ZrTi5C3 in C2/m, No. 12 by linear response in r²SCAN → λ_e-ph 0.37
Sc3S4 in Cmmm by linear response in PBEsol → λ_e-ph 0.23
PmHg2Te in Cmcm, No. 63 by linear response in r²SCAN → λ_e-ph 0.77
Zr6ON2 in Pnnm, No. 58 by linear response in r²SCAN → λ_e-ph 0.625
YB2C2 in P4/mbm, spin-orbit: if heavy by linear response in r²SCAN → λ_e-ph 0.49 [experiment: electron–phonon coupling constant = 0.4 (polycrystal, by McMillan's formula, McMillan formula with Tc = 1.0 K)]
Na5B6C6 in P-31m, No. 162, spin-orbit: if heavy by linear response in r²SCAN → λ_e-ph 1.15
Zr2Te3 in R-3, No. 148 by linear response in PBEsol → λ_e-ph 0.47
LiCoB4 in Cmmm, No. 65, spin-orbit: if heavy by linear response in r²SCAN → λ_e-ph 0.43